First-principles data

Calculations on tetragonal B₂NP in P4̄m2 (+1% biaxial strain in the (001) plane) with B3LYP yield a theoretical minimum direct band gap of 2.180 eV. With HSE06 with spin–orbit coupling, we obtain for positive charge carriers (holes) in tetragonal MgAs₂ in I4₁22 a (PF/τ)_max (300 K, abs(S) ≥ 100 μV/K) of 2.6 ×10¹⁰ W/(m K² s). With GGA-PBEsol, we obtain for monoclinic In₃Al₃P₅Bi in Cm a theoretical electronic band gap of 0.33 eV. With HSE06, we obtain for the (131) face of monoclinic Ca₅P₈ in C2/m (P-terminated, with P and Ca₅P₄ beneath, from the bulk band edges) a surface EA of 2.81 eV. Calculations on the (101) face of tetragonal Zr₂Rh in I4/mcm (Zr-terminated, with Rh beneath) with r²SCAN yield an electron work function of 3.71 eV. With G0W0@r2SCAN, we obtain for orthorhombic perovskite strontium plumbate (on the r2SCAN structure) a theoretical E_g^dir of 1.57 eV. Experiment gives SrPbO3 (Pnma) a band gap of 1.76 eV (optical). With r²SCAN, we obtain for tetragonal Ag₂MgGeS₄ in I4̄ an electron DOS mass m_de of 0.23 m_0, an effective density of states in the conduction band at 300 K of 2.8e+18 cm^-3, an energy difference between the first and second conduction bands of 1.33 eV, an effective hole mass of 2.0 m_0, a m*_DOS,h of 4.7 m_0 and an effective valence band density of states (300 K) of 2.5e+20 cm^-3. Calculations on Fd3̄m Si(100) on top of F4̄3m InAs(100) with r2SCAN+rVV10 yield a shortest interatomic distance across the interface of 2.33 Å. Calculations on tetragonal CaBe₂PAs in I4mm with HSE06 yield a theoretical minimum direct band gap of 1.392 eV. Calculations on monoclinic C₈H₁₂NO₅PS₂ in P2₁/m with r2SCAN+rVV10 yield an EFG tensor eigenvalue V_zz for P of -4.50 ×10²¹ V/m², a quadrupole asymmetry parameter for phosphorus of 0.85, an EFG tensor eigenvalue V_zz for N of -8.59 ×10²¹ V/m², a quadrupole asymmetry parameter for nitrogen of 0.41, an absolute value of the nuclear quadrupole coupling constant of nitrogen of 4.25 MHz and a highest N NQR frequency of 3.62 MHz. With r²SCAN, we obtain for rhombohedral Ac₂H₄Te in R3̄m an energy separation between the two highest valence bands of 0.00 eV. With HSE06, we obtain for La2TiInO6 in R-3 a mean atomic volume of 13.2 Å³ per atom. Calculations on LaRh2Ir in R-3m with r²SCAN yield an average net Bader charge per La atom of 1.50 e, an average net Bader charge per Rh atom of -0.44 e and an average net Bader charge per Ir atom of -0.62 e. Calculations on HoFeO3 in Pnma (at 600 K) with r2SCAN+U yield a size of cubic forces relative to harmonic forces in per cent for classical thermal motion of 20, a % of heat-carrying phonon scattering from 4ph processes of 16 and a wave-like tunneling share of κ_L in percent of 24. With r2SCAN with spin–orbit coupling, we obtain for positive charge carriers (holes) in monoclinic Bi(SO₄)F in C2/m a S (300 K, doping 1e+18 cm⁻³) of 681 μV/K, a S (300 K, doping 1e+19 cm⁻³) of 483 μV/K, a S (300 K, doping 1e+20 cm⁻³) of 286 μV/K and a S (300 K, doping 1e+21 cm⁻³) of 99 μV/K. Calculations on tetragonal LaPaN₂Te in I4mm (at 600 K) with r²SCAN yield a size of cubic forces relative to harmonic forces in per cent for classical thermal motion of 18, a % of heat-carrying phonon scattering from 4ph processes of 17 and a wave-like tunneling share of κ_L in percent of 4. With r²SCAN, we obtain for N_O (4-fold site) in T′-type La326 (1 in 18) a density of states N(E) averaged over approximately E_F ± 0.4 eV of 0.152 states/eV per atom, an electron spin polarization in an energy window around E_F of -42.01 %, a net magnetic moment of the simulation cell (spin only) of 5.992 Bohr magnetons and a largest local magnetic moment (spin contribution) of 1.332 Bohr magnetons. With r2SCAN with spin–orbit coupling, we obtain for electron carriers in triclinic BaCu₂P₂S₆ in P1̄ a (PF/τ)_max (300 K) of 13 ×10¹⁰ W/(m K² s), a (PF/τ)_max (600 K) of 30 ×10¹⁰ W/(m K² s) and a (PF/τ)_max (900 K) of 40 ×10¹⁰ W/(m K² s). With r2SCAN+rVV10, we obtain for tetragonal Zr₃Se₂ in I4/mmm a magnetization M of 0.00 μB per atom. With r²SCAN, we obtain for orthorhombic ScAsO₄ (scandium arsenate) in Cmmm (remark: doubtful: two programs disagree under PBEsol) a mean phonon thermal conductivity κ_ph at a temperature of 300 K of 22.25 W/mK and an average κ_L at 300 K (isotopically pure) of 22.27 W/mK. With DSH, we obtain for orthorhombic K₂TeI₂Br₂ in Pmmn a theoretical electronic band gap of 3.49 eV. Calculations on Sc2InTe in R3m (on the lattice of Sc2InSe) with HSE06 yield a theoretical electronic band gap of 0.00 eV. With r²SCAN, we obtain for trigonal Co₃Al₂Si in P3̄m1 a bulk elastic modulus of 208 GPa. With r2SCAN with spin–orbit coupling, we obtain for Ag2BeSnS4 in I-4 an intrinsic σ/τ at 900 K of 0.0018 ×10¹⁸ per Ω m s. With r²SCAN, we obtain for the (101̄1) face of rhombohedral FeGa in R3̄m (Fe-terminated, with Fe₂Ga beneath) an electron work function of 4.08 eV. Calculations on cubic La₃Pt₆Ga₂ in Im3̄m with r²SCAN yield an average net Bader charge per La atom of 1.43 e, an average net Bader charge per Pt atom of -0.85 e and an average net Bader charge per Ga atom of 0.42 e. With r2SCAN+rVV10, we obtain for a-S₅₀Ga₂₀Ge₁₈Se₁₂ (remark: a learned potential made the glass) an electronic dielectric constant of 5.54 and a relative permittivity ε_r (static) of 9.97. Calculations on positive charge carriers (holes) in rhombohedral RbLuS₂ in R3̄m with HSE06 with spin–orbit coupling yield a (PF/τ)_max (300 K, abs(S) ≥ 100 μV/K) of 6.4 ×10¹⁰ W/(m K² s). Calculations on orthorhombic MgTa₂S₄ in Imm2 (at 300 K) with r²SCAN yield a median phonon MFP for thermal transport of 68 nm, a thermal-conductivity-weighted median phonon group velocity of 3.1 km/s and a median relaxation time τ of the heat carriers of 23 ps. Calculations on monoclinic K₂Ag₂US₄ in C2/m with HSE06 yield a theoretical electronic band gap of 2.26 eV. With HISS, we obtain for Pd3Se2 in Cmcm a density of states N(E) averaged over approximately E_F ± 0.2 eV of 0.456 states/eV per atom. Calculations on trigonal Ba₃Zn₃(TeO₆)(PO₄)₂ in P321 with r2SCAN+rVV10 yield a mean atomic volume of 14.1 Å³ per atom. Experimentally, it has a volume of 14.28 Å³/atom (293 K, diffraction).